Computed values

Al6Be2O11 (space group P-1) by HSE06 hybrid DFT => calculated smallest direct gap 7.95 eV
Au2Mn3Y (space group P6/mmm) by r2SCAN meta-GGA (remark: the magnetic order is undecided) => largest atomic magnetic moment 4.00 μ_B, saturation magnetisation μ_0M_s 0.42 T, absolute DOS spin polarization at EF 8 %, energy change from FM to the most stable non-FM ordering -135 meV per magnetic atom
MnTa2NbS8 (space group Pmm2) by r²SCAN+rVV10 => second-order elastic constant C11 185 GPa, second-order elastic constant C12 11.1 GPa, second-order elastic constant C13 50.0 GPa, second-order elastic constant C22 48.5 GPa, second-order elastic constant C23 9.3 GPa, second-order elastic constant C33 180 GPa
Cd3O4Zn (space group Pmn2_1) by r²SCAN + spin-orbit coupling => bandgap (r2SCAN, SOC included) 0.25 eV; vs observed: Cd3O4Zn (alloy, Fm-3m): optical gap = 2.8 eV